DFT results

Crystal & Space group & Case & Method & Remark & Calculated VBM–CBM gap [eV] & observed \\
\hline
HfVC & P3m1 & on the lattice of TaVC & DFT-PBEsol & - & 0.00 & - \\
I$_8$Li$_3$NaZn$_2$ & P$\bar{4}$ & - & G0W0 with spin-orbit coupling & - & 5.40 & - \\
GdPtSb & P$\bar{6}$2m & - & DFT-PBE & - & 0.00 & - \\
GaRbSe$_2$ & C2/c & start: r²SCAN & GW (G₀W₀@r2SCAN) & - & 4.11 & - \\
beta-Li$_3$O$_4$P & - & - & evGW0 & - & 10.29 & Li3O4P (Pnma): optical gap = 8.16 eV (single crystal, 293 K, optical absorption edge at K = 100 cm-1) \\
N$_2$ScSr & R$\bar{3}$m & - & DFT-r2SCAN & - & 0.00 & - \\
Be$_3$N$_2$ & R3m & - & DFT-HSE06 & - & 4.03 & Be3N2 (Ia-3): band gap = 3.8 eV (film, ellipsometry) \\
ZrO2 & P42/nmc & - & DFT-r2SCAN & - & 4.60 & band gap = 5.8 eV (tetragonal) \\
Li$_2$O$_3$Ti & C2/c & - & DD-r2SCANH & - & 4.75 & - \\
CaCdO$_6$Sn$_2$ & R3 & - & DFT-HSE06 & - & 3.18 & - \\
AlInN$_2$ & R3m & - & revPBE+D3(BJ) & - & 1.02 & Al0.5In0.5N (alloy, wurtzite, P63mc): optical gap = 2.56 eV (film, sputtered on sapphire, degenerate n-type 10^20-10^21 cm-3, Burstein-Moss shifted) \\
Sn3SeS2 & Ama2 & - & DFT-HSE06 & - & 0.86 & - \\
NaNbO2 & P63/mmc & - & PBE0@PBE & - & 2.85 & - \\
Cr$_2$F$_{12}$K$_4$Sc & Imma & - & r2SCAN+U & - & 2.04 & - \\
Mg2CdZnO4 & P4mm & - & HSE06@PBE & - & 1.77 & - \\
LiBaP & P4/nmm & - & DFT-HSE06 & - & 0.80 & - \\
CH$_3$NH$_3$SnBr$_3$ & Pm & - & DFT-HSE06 & - & 1.27 & - \\
Au$_3$CsK$_2$S$_3$ & Cmcm & - & DFT-HSE06 & - & 2.90 & - \\
BCr & I4$_1$/amd & in the WB lattice & DFT-PBE & - & 0.00 & unstrained BCr (orthorhombic, Bf type, Cmcm): band gap = 0 eV (metallic, no gap) \\
BGa$_2$P$_3$ & P3m1 & - & DFT-HSE06 & - & 1.63 & - \\
KNa$_2$Sb & Fm$\bar{3}$m & - & DFT-HSE06 & - & 1.41 & band gap = 1.0 eV \\
Rb3YF6 & R3 & - & DFT-r2SCAN & - & 6.98 & - \\
LiNdBi6 & Fm-3m & - & DFT-r2SCAN & 4f levels left out & 0.00 & - \\
chalcopyrite CuInTe$_2$ & - & - & DFT-HSE06 & - & 0.97 & band gap = 0.97 eV (chalcopyrite, single crystal, 1.1e+17 carriers per cm³, 300 K, n-type, annealed in In, optical absorption) \\
Br$_2$FSc & Immm & - & DFT-HSE06 & - & 3.93 & - \\
Ag$_2$Cl$_6$Pd & P312 & - & DFT-HSE06 & - & 0.78 & - \\
Li7NbO4F4 & Fmm2 & - & DFT-HSE06 & - & 3.56 & - \\
rock-salt LiCl & Fm-3m & - & DFT-PBEsol & - & 6.35 & band gap = 9.4 eV (rock salt, mostly low-temperature values) \\
Al$_3$As$_2$P & P3m1 & - & HSE06@PBE & - & 2.06 & - \\
Ga$_2$K$_5$Na$_5$O$_8$ & P2$_1$ & - & DFT-r2SCAN & - & 2.96 & - \\
Ag$_2$HgZn & P4/mmm & - & DFT-r2SCAN & - & 0.00 & - \\
RhTeY & F$\bar{4}$3m & - & DFT-HSE06 & - & 0.96 & - \\